DFT results

With MACE-MPA-0 (machine-learned potential), we obtain for Pt3Ni3GeSi2 (I-4m2) a volume of 14.6 Å³ per atom. With DFT (r2SCAN), we obtain for CsMgPdF5 (Imma) a volume of 16.1 Å³ per atom. Calculations on Fe4Co3Al (P4/mbm) with DFT (r2SCAN) yield a volume of 11.5 Å³ per atom. With r2SCAN+SOC, we obtain for Mg3Ir2RhSi3 (P-62m) a volume of 14.7 Å³ per atom. Calculations on Sc7O3N4 (R3m) with DFT (r2SCAN) yield a volume of 12.7 Å³ per atom. Calculations on ilmenite-type ZnSiO3 (R-3) (+2% biaxial strain parallel to (10-10)) with rigid-ion Morse (force field) yield a volume of 9.3 Å³ per atom. Measurements on unstrained ZnSiO3 (C2/c) find a volume of 11.05 Å³/atom (diffraction). Calculations on BeSn2Si2O7 (P-421m) with DFT (r2SCAN) yield a volume of 12.6 Å³ per atom. Calculations on K3WO(SH)S3 (Pmn21) with r2SCAN+rVV10 yield a volume of 24.2 Å³ per atom.